Simulation summary

According to r²SCAN+U, NaFe2F6 [P1] has a calculated least direct gap of 1.07 eV.
At the HSE06, of the electrons alone, at long wavelengths level, Li2PbO3 [C2/c] shows a birefringence of 0.149 and a refractive index of 2.088.
At the PBEsol level, hexagonal TiB2 (-4.5% equibiaxial strain in (0001)) shows a density of states within about 0.2 eV of the Fermi level of 0.112 states/eV per atom, a Drude plasma energy (mean over directions) of 4.063 eV, a Drude plasma energy (in the basal plane) of 4.093 eV, a Drude plasma energy (along c) of 4.001 eV, a resistivity times mean free path, ρλ (mean over directions) of 21.29 10⁻¹⁶ Ω m² and a resistivity times mean free path, ρλ (in the basal plane) of 20.65 10⁻¹⁶ Ω m².
At the HSE06 level, Cs2Pd2TeSe4 [Fmmm] shows a calculated least direct gap of 1.17 eV.
At the PBE level, zinc-blende AlAs [F-43m] (+1.5% biaxial strain in the (110) plane) (remark: without LO-TO splitting) shows a top optical phonon of 340 cm⁻¹. When unstrained AlAs (zinc blende, F-43m) is measured, the highest zone-centre phonon is 363 cm⁻¹ (Raman).
At the r2SCAN level, Ca2Pd3Zn14 [R-3m] shows a net moment of 0.00 μB per atom.
According to r2SCAN, NaLaTe2 [P-421m] has a net moment of 0.00 μB per atom.
According to r²SCAN+D4, SbIO2F4 [P-1] has an energy of formation of -1.69 eV per atom.
At the LDA level, a nanosheet of Mo3S4Se2 [Cm] (thickness 1 layer) (remark: doubtful: it includes the strain energy of another functional's geometry) shows an energy of formation of -0.90 eV per atom.
At the PET-OMAD-S (machine-learned potential) level, Ga2NP [R3m] (remark: without LO-TO splitting) shows a top optical phonon of 561 cm⁻¹.
At the r2SCAN level, BaCuO2 [Pnma] shows a density of 6.00 g/cm³ and a cohesive energy of 4.73 eV/atom.
According to r²SCAN+rVV10, chalcopyrite CuAlSe2(110) surface has a surface semilocal electron affinity of 3.82 eV and a surface semilocal ionisation energy of 5.34 eV.
According to r²SCAN+U, spinel Cd2GeO4 has a density of 6.85 g/cm³. When Cd2GeO4 (olivine, Pnma) is measured, the density is 6.4 g/cm³ (direct density measurement).
At the r²SCAN+rVV10 level, K3Cu3Sb2 [R-3m] shows an energy of formation of -0.27 eV per atom.
According to r²SCAN's bands fitted to HSE06's (with spin-orbit coupling), Be2GeO4 [P21/c] (temperature: 300, bands: hse06, carriers: electrons, doping: 19) has a band gap of the bands used, in HSE06 with spin-orbit coupling of 6.41 eV.
According to r²SCAN, for the best-conducting or the mean polarisation, LiPdCd2 [Fm-3m] (remark: above a zero of ε1 at 7.66 eV that is too damped to count) has an energy of the lowest plasmon for the best-conducting or the mean polarisation of 10.44 eV.
According to PBEsol, half-Heusler HfNiSi (at p = 2 GPa) has a volume of 15.4 Å³ per atom.
At the PBEsol with the coupling to phonons level, Hf3PdH2 [Pmmm] shows a Sommerfeld coefficient γ of 15.45 mJ/(mol K²).
According to PBEsol, KAg3Br4 [Pm-3m] has a transverse speed of sound in a polycrystal of 1.382 km/s and an elastic Debye temperature of 158.4 K.
According to r2SCAN, CaPb2F6 [P-62m] (remark: without LO-TO splitting) has a top optical phonon of 390 cm⁻¹.
According to r2SCAN, Ba3LaCu8P15 [C2/c] has an energy of formation of -0.62 eV per atom.
At the r2SCAN level, RhTh2N2 [I4/mmm] shows a density of 11.80 g/cm³, an energy above competing phases of -13 meV/atom, a cohesive energy of 6.94 eV/atom and a states at Fermi level of 0.32 per eV per atom.
At the PBEsol level, K2Li5Sb2 [P-3m1] shows a calculated band gap of 0.00 eV.
According to PBE, CsCl-type KCl has a mean electronic relative permittivity of 2.550, a long-wavelength refractive index (mean over directions) of 1.597 and a birefringence (extraordinary less ordinary index) of 0.000. As measured, KCl (phase not stated) has an electronic permittivity of 2.19 (4 K) and a refractive index of 1.49 (average index).
At the r²SCAN+U level, BaCoTeO6 [P312] shows a volume of 14.4 Å³ per atom.
According to PBEsol, ordered Sc0.5In0.5N [P3m1] (-1% equibiaxial strain in (0001)) has a volume of 14.6 Å³ per atom.
According to r2SCAN, Hf5RhGe3 [P63/mcm] has an energy of formation of -0.66 eV per atom.
According to PBEsol, alpha-Ti [P63/mmc] has a resistivity from phonons at 300 K (in the basal plane) of 52.78 μΩ cm, a resistivity from phonons at 300 K (along c) of 50.66 μΩ cm, an electron-phonon coupling constant λ of 0.652 and an electrons' mean free path at 300 K of 2.525 nm. Experiment gives Ti (P63/mmc) a resistivity of 45.35 μΩ cm (single crystal, in the basal plane, 273 K), a resistivity of 48 μΩ cm (single crystal, along c, 273 K) and an electron–phonon coupling constant of 0.38 (by McMillan's formula, from Tc and Debye temperature, mu* = 0.13).
According to an optimally tuned hybrid with spin-orbit coupling, CaGaSiN3 [Cc] has a calculated band gap of 5.35 eV.
At the PBEsol+DMFT at 600 K, paramagnetic level, zinc-blende CoO [F-43m] (double counting: following, kelvin: 600) shows a paramagnet's gap by DMFT of 2.7 eV, a paramagnet's largest lasting local moment along one axis by DMFT of 2.8 μB and a largest instantaneous local moment along one axis by DMFT of 2.87 μB.
At the r²SCAN+rVV10 level, ordered ZrI1.5Cl0.5 [Pmn21] (remark: or more) shows an electron mass in the heaviest direction of 50 mₑ.
At the EAM (force field) level, hexagonal close-packed Ag (+1% biaxial strain in (0001), no Poisson relaxation) shows an energy relative to the unstrained cell of 2.510 meV/atom and a mean in-plane stress, positive in tension of 2.252 GPa.